Calculated properties

DFT-r2SCAN gives CrB-type strontium monosilicide a volume of 27.7 Å³/atom. Experiment gives SrSi (Cmcm) a volume of 27.64 Å³/atom (diffraction).
r²SCAN+rVV10 with HSE06 band edges gives a hexagonal aluminum nitride (0001)A/hexagonal gallium(II) sulfide (0001) heterostructure a valence offset (film less substrate) of -2.48 eV and a conduction offset (film less substrate) of 0.89 eV.
HSE06 with spin–orbit coupling predicts that As5Te7I (Cm) has a undoped Seebeck coefficient (best conducting, 300 K) of -546 μV/K, a undoped Seebeck coefficient (best conducting, 600 K) of -358 μV/K, a undoped Seebeck coefficient (best conducting, 900 K) of -267 μV/K, a undoped Seebeck coefficient (second, 300 K) of -454 μV/K, a undoped Seebeck coefficient (second, 600 K) of -172 μV/K and a undoped Seebeck coefficient (second, 900 K) of -107 μV/K.
DFT-PBEsol predicts that FeGa6Ge2 (P-62m) has a lowest optical phonon at the zone centre (negative if imaginary) of 64.68 cm⁻¹.
DFT-PBEsol gives KNaIn2I3Br (Pm) a mean electronic relative permittivity of 4.540 and a long-wavelength refractive index (mean over directions) of 2.131.
DFT-HSE06 predicts that Cs2Ga2O(BO3)2 (C2221) has a calculated least direct gap of 5.39 eV.
DFT-r2SCAN gives NaCl-type plutonium phosphide a magnetisation of 1.24 T. When PuP (Fm-3m) is measured, the saturation moment per atom is 0.385 μB (NaCl type, extrapolated to 0 K).
r²SCAN+rVV10 predicts that amorphous La80Ti20 oxide (remark: a learned potential made the glass; this method failed its lab check; its conductivities tend to be low) has a Allen-Feldman thermal conductivity at 300 K of 0.745 W/(m K) and a thermal diffusivity at 300 K of 0.344 mm²/s.
r²SCAN+rVV10 predicts that Tl5ScSe4 (C2/m) has a calculated least direct gap of 1.37 eV and a calculated band gap with spin-orbit coupling of 0.17 eV.
DFT-r2SCAN gives ScBeB4 (Pbam) a resistivity times mean free path along worst axis of 44.4 ×10⁻¹⁶ Ω m².
DFT-r2SCAN gives Ge5Si11 (Cm) a mean on site force constant (Ge) of 203 N/m and a mean on site force constant (Si) of 215 N/m.
DFT-HSE06 gives BaCaTa2O7 (Immm) a calculated band gap of 3.86 eV.
r²SCAN+rVV10 gives RbCl8 (C2/m) a formation energy of -0.62 eV/atom.
HISS gives W5Mo4 (I4/mmm) (-3% biaxial strain parallel to (100)) a volume of 14.9 Å³/atom.
r²SCAN+rVV10 shifted to the HSE06 gap gives C11H6AgNO4 (P-1) an onset of direct absorption at 1 per μm of 3.47 eV, a calculated onset above band gap of 0.07 eV, an onset of direct absorption at 10 per μm of 3.58 eV, a direct absorption at 589 nm of 0.00 per μm and an efficiency of an ideal solar cell 0.5 μm thick by direct absorption of 1.4 %.
DFT-HSE06 predicts that Na2BaAs4 (C2/c) has a calculated band gap of 0.59 eV.
DFT-HSE06 predicts that the (100) surface of TiRh5Zn2 (I4/mmm) (9.8 Å film) (remark: doubtful: it includes the strain energy of another functional's geometry) has a surface energy of 2.21 J/m2.
r²SCAN+rVV10 with HSE06 band edges predicts that a cubic SiGe (110)/cubic SrN2O6 (110) heterostructure has a valence offset (film less substrate) of 4.81 eV and a conduction offset (film less substrate) of 0.03 eV.
r²SCAN+U gives La2Ni2O5 (C2/c) an isochoric specific heat at 298 K of 0.386 J/(g K).
r²SCAN+U predicts that mullite-type BiMn2O5 (temp. 600 K) has a cubic forces at classical thermal displacements percent of harmonic of 19, a four phonon percent of heat carrying phonons scattering of 13 and a tunnelling percent of conductivity of 23.
r²SCAN+rVV10 gives Pm-3m HfIr3(110) on P4/mmm MnIr(112) a work of separation of 6.48 J/m², a shortest distance across of 2.64 Å and a contact potential of 0.51 eV.
r²SCANh predicts that HgCd7Ga8P8S8 (P1) has a magnetic moment of 0.00 μB/atom.
r²SCAN+rVV10 gives LiCu3Bi8Te2 (R3m) a shear modulus of 17 GPa and a Young's modulus of 45 GPa.
DFT-r2SCAN gives a (10-2)-oriented surface of SrSnSiO5 (C2/c) (terminated by 2 O, with SrSnSiO beneath) a surface energy of 1.67 J/m2.